Reported measurements

RhF3 (R-3c, hexagonal axes, Z = 6, diffraction) | lab-measured | unit cell volume 279.4 Å³
C8H5N5 (P-1, 36 atoms per cell, 293 K, diffraction) | lab-measured | unit cell volume 428.7 Å³